crystal; symmetry; case; experimental value; functional; result
monoclinic Al2GaPSb2; Cm, no. 8; -; -; DFT-PBEsol; "lowest Γ-point phonon frequency excluding acoustic modes (imaginary reported as negative) 58.28 cm^-1; mean coefficient of linear thermal expansion at T = 300 K 3.852 10⁻⁶/K; Grüneisen parameter at 300 K 0.495; heat capacity at constant pressure (300 K) 135.36 J/(mol K); entropy at 298.15 K 189.18 J/(mol K)"
beta-HgS; F-43m; -; heat capacity = 11.1 cal/(mol K) (black, 298 K); PBEsol, quasi-harmonic to first order, at constant pressure, with the electrons' part, if any; isobaric heat capacity C_p at 300 K (PBEsol) 47.2 J/(mol K)
Co2NiBe3; P-3m1; -; -; r2SCAN, harmonic; "vibrational contribution to the entropy at 298 K using the r²SCAN functional 100.8 J/(mol K); lowest cell-doubling phonon frequency (r2SCAN, negative if imaginary) 150 cm^-1; r2SCAN frequency of the highest-lying Γ phonon before the LO-TO correction 534 cm^-1; mean phonon wavenumber at the r²SCAN level 369 cm^-1; DFT-r2SCAN zero point energy 68.7 meV per atom; r2SCAN most negative phonon frequency (0 if no imaginary modes) 0 cm^-1"
rhombohedral O2RbTl; R-3m, no. 166; temperature: 300; -; self-consistent phonons (a learned potential corrected by PBEsol, on DFT's structure as the potential relaxed it when warm); "vibrational free energy at 300 K (SCPH, PBEsol-corrected ML potential) -12.2 meV per atom; S_vib(300 K) from SCPH with a PBEsol-corrected MLIP 125.2 J/(mol K); dynamical stabilization temperature (SCPH, PBEsol-corrected potential) 0.0 K"
B2 RuSc; -; -; -; DFT-PBEsol; "mean coefficient of linear thermal expansion at T = 300 K 8.968 10⁻⁶/K; Grüneisen parameter at 300 K 1.688; heat capacity at constant pressure (300 K) 48.56 J/(mol K); entropy at 298.15 K 63.62 J/(mol K)"
cubic CdDyPd2; Fm-3m, no. 225; -; -; a learned potential, quasi-harmonic to first order, at constant pressure, on a structure that the potential relaxed and DFT didn't; molar heat capacity C_p at 300 K using a machine-learning force field 100.4 J/(mol K)
hexagonal close-packed Zr; -; -; linear thermal expansion coefficient = 5.8 10⁻⁶/K (α (hexagonal)), Grüneisen parameter = 0.92 (hexagonal), heat capacity = 25.4 J/(mol K) (298.15 K, evaluated compilation), standard entropy = 39 J/(mol K) (298.15 K, evaluated compilation); PET-OMAD-S (machine-learned potential); "lowest Γ-point phonon frequency excluding acoustic modes (imaginary reported as negative) 66.16 cm^-1; mean coefficient of linear thermal expansion at T = 300 K 6.705 10⁻⁶/K; Grüneisen parameter at 300 K 0.981; heat capacity at constant pressure (300 K) 24.28 J/(mol K); entropy at 298.15 K 39.32 J/(mol K)"
orthorhombic Gd2O6U; Immm, no. 71; -; -; PBEsol, harmonic; "vibrational entropy at 298 K (PBEsol) 193.5 J/(mol K); minimum phonon wavenumber over wave vectors that double the unit cell (DFT-PBEsol, negative when imaginary) 67 cm^-1; GGA-PBEsol frequency of the top Gamma-point phonon excluding the LO shift 634 cm^-1; average phonon frequency (PBEsol) 317 cm^-1; phonon zero-point energy (ZPE) with the PBEsol functional 58.9 meV per atom; upper bound over lower bound of the lowest phononic bandgap from DFT-PBEsol (taken as 1 without a gap) 1"
cubic AsYb; Fm-3m, no. 225; -; -; PBEsol, quasi-harmonic to first order, at constant pressure, with the electrons' part, if any; isobaric heat capacity C_p at 300 K (PBEsol) 51.8 J/(mol K)
orthorhombic Li7N6Np2; Cmmm, no. 65; -; -; PET-OMat, harmonic (on a structure that the potential relaxed and DFT didn't); "first phononic band gap edge ratio from a machine-learned interatomic potential (upper/lower, 1 when there is no gap) 1.02; zero-point energy from a machine-learned potential 60.3 meV per atom; vibrational contribution to the entropy at T = 298 K (ML potential) 292 J/(mol K); MLIP harmonic C_V(298 K) 300 J/(mol K)"
NbRh2Al; P4/mmm; -; -; DFT-PBEsol; "lowest Γ-point phonon frequency excluding acoustic modes (imaginary reported as negative) 135.4 cm^-1; mean coefficient of linear thermal expansion at T = 300 K 8.042 10⁻⁶/K; Grüneisen parameter at 300 K 2.062; heat capacity at constant pressure (300 K) 94.24 J/(mol K); entropy at 298.15 K 116.60 J/(mol K)"
monoclinic Ca8F12O36Si17; P2, no. 3; -; -; a learned potential, harmonic, on a structure that the potential relaxed and DFT didn't; "first phononic band gap edge ratio from a machine-learned interatomic potential (upper/lower, 1 when there is no gap) 1.12; zero-point energy from a machine-learned potential 89.8 meV per atom; vibrational contribution to the entropy at T = 298 K (ML potential) 1183 J/(mol K)"
rock-salt YSb; Fm-3m; -; -; DFT-PBEsol; "mean coefficient of linear thermal expansion at T = 300 K 10.36 10⁻⁶/K; Grüneisen parameter at 300 K 1.447; heat capacity at constant pressure (300 K) 49.14 J/(mol K); entropy at 298.15 K 78.82 J/(mol K)"
cubic PtTi3; Pm-3n, no. 223; -; -; PET-OMAD-S (machine-learned potential); "lowest Γ-point phonon frequency excluding acoustic modes (imaginary reported as negative) 121.8 cm^-1; mean coefficient of linear thermal expansion at T = 300 K 9.268 10⁻⁶/K; Grüneisen parameter at 300 K 1.677; heat capacity at constant pressure (300 K) 94.48 J/(mol K); entropy at 298.15 K 122.56 J/(mol K)"
monoclinic Cs2S3Te; P21/c, no. 14; temperature: 300; -; self-consistent phonons (a learned potential corrected by r2SCAN+rVV10, on DFT's structure as the potential relaxed it when warm); "static frequency of the softest supercell mode at 300 K from SCPH with an r2SCAN-corrected MLIP 9 cm^-1; static frequency of the softest cell-doubling mode at 300 K (SCPH, r2SCAN-corrected potential) 9 cm^-1; lowest static optical phonon frequency at Γ (SCPH, r²SCAN-corrected potential, 300 K) 15 cm^-1; anharmonicity score σ^A at 300 K from SCPH using an r2SCAN+rVV10-corrected MLIP 0.34; SCPH lattice vibrational free energy at 300 K (r2SCAN-corrected machine-learned force field) -59.0 meV per atom; vibrational entropy at 300 K from SCPH with an r2SCAN-corrected machine-learning potential 272.4 J/(mol K)"
trigonal AuCu2Y3; P-3m1, no. 164; -; -; PET-OMAD-S (machine-learned potential); "mean coefficient of linear thermal expansion at T = 300 K 13.44 10⁻⁶/K; Grüneisen parameter at 300 K 1.643; heat capacity at constant pressure (300 K) 149.16 J/(mol K); entropy at 298.15 K 271.92 J/(mol K)"
cubic CoSe2; -; -; heat capacity = 75.6 J/(mol K) (298.15 K, extrapolated from heat capacity measurements), standard entropy = 97.2 J/(mol K) (298 K, slightly extrapolated from data up to 282 K, read from graph); DFT-PBEsol; "lowest Γ-point phonon frequency excluding acoustic modes (imaginary reported as negative) 101.6 cm^-1; mean coefficient of linear thermal expansion at T = 300 K 10.14 10⁻⁶/K; Grüneisen parameter at 300 K 1.574; heat capacity at constant pressure (300 K) 72.33 J/(mol K); entropy at 298.15 K 90.51 J/(mol K)"
hexagonal close-packed Lu; -; -; linear thermal expansion coefficient = 9.9 10⁻⁶/K (polycrystal, 295 K, CRC Handbook value), linear thermal expansion coefficient = 4.8 10⁻⁶/K (in the basal plane, 295 K, CRC Handbook rare-earth table), linear thermal expansion coefficient = 20 10⁻⁶/K (A3 (hP2), single crystal, along c, 297 K), Grüneisen parameter = 1.15 (hcp), heat capacity = 26.86 J/(mol K) (298.15 K); DFT-PBEsol; "lowest Γ-point phonon frequency excluding acoustic modes (imaginary reported as negative) 71.96 cm^-1; mean coefficient of linear thermal expansion at T = 300 K 8.613 10⁻⁶/K; α_⊥c(300 K) 5.696 10⁻⁶/K; linear expansion coefficient α_∥c at 300 K 14.45 10⁻⁶/K; Grüneisen parameter at 300 K 0.849; heat capacity at constant pressure (300 K) 25.85 J/(mol K)"
rhombohedral STh2Y; R3m, no. 160; -; -; PBEsol, quasi-harmonic to first order, at constant pressure; isobaric heat capacity C_p at 300 K (PBEsol) 98.8 J/(mol K)
NaInS2; R-3m; -; -; DFT-PBEsol; "lowest Γ-point phonon frequency excluding acoustic modes (imaginary reported as negative) 125.2 cm^-1; mean coefficient of linear thermal expansion at T = 300 K 17.98 10⁻⁶/K; α_⊥c(300 K) 14.58 10⁻⁶/K; linear expansion coefficient α_∥c at 300 K 24.77 10⁻⁶/K; Grüneisen parameter at 300 K 1.447; heat capacity at constant pressure (300 K) 95.56 J/(mol K)"
cubic NbTa3; Fm-3m, no. 225; -; -; PET-OMAD-S (machine-learned potential); "mean coefficient of linear thermal expansion at T = 300 K 8.048 10⁻⁶/K; Grüneisen parameter at 300 K 1.784; heat capacity at constant pressure (300 K) 98.24 J/(mol K); entropy at 298.15 K 168.08 J/(mol K)"
hexagonal NTa3Te3; P63/m, no. 176; element: Te; -; a learned potential, harmonic, on a structure that the potential relaxed and DFT didn't; "first phononic band gap edge ratio from a machine-learned interatomic potential (upper/lower, 1 when there is no gap) 1.49; zero-point energy from a machine-learned potential 30.6 meV per atom; vibrational contribution to the entropy at T = 298 K (ML potential) 246.4 J/(mol K); Te phonon band center (MLIP) 145 cm^-1; rms displacement of Te along one axis at 298 K from a machine-learned potential 0.070 Å"
TaVH4; P4/mmm; element: H; -; PET-OMat, harmonic, at constant volume, on a structure that the potential relaxed and DFT didn't; MLIP harmonic C_V(298 K) 56.4 J/(mol K)
tetragonal C2TiV; P4/mmm, no. 123; -; -; DFT-PBEsol; "lowest Γ-point phonon frequency excluding acoustic modes (imaginary reported as negative) 290.6 cm^-1; mean coefficient of linear thermal expansion at T = 300 K 6.504 10⁻⁶/K; α_⊥c(300 K) 6.839 10⁻⁶/K; linear expansion coefficient α_∥c at 300 K 5.835 10⁻⁶/K; Grüneisen parameter at 300 K 1.851; heat capacity at constant pressure (300 K) 70.32 J/(mol K)"